Computed values

With a Pourbaix diagram (r²SCAN, with tabulated energies of ions and oxides), we obtain for ordered Hf₀.₅Ti₀.₅O₂ (space group #18) (pH: 7) a ΔG_pbx (pH 7, 1.23 V) of 0.04 eV atom⁻¹, a fraction of atoms, not counting oxygen and hydrogen, that pass into solution or the gas phase at pH 7 and a potential of 1.23 V of 0.00 % and a volume ratio of oxygen-containing solid products to the parent phase at pH 7 and 1.23 V of 1.0.

Calculations on Hf2Sb (space group I4/mmm) (pH: 7) with a Pourbaix diagram (r²SCAN, with tabulated energies of ions and oxides) yield a ΔG_pbx (pH 7, 1.23 V) of 8.60 eV atom⁻¹, a fraction of atoms, not counting oxygen and hydrogen, that pass into solution or the gas phase at pH 7 and a potential of 1.23 V of 33 % and a volume ratio of oxygen-containing solid products to the parent phase at pH 7 and 1.23 V of 1.1.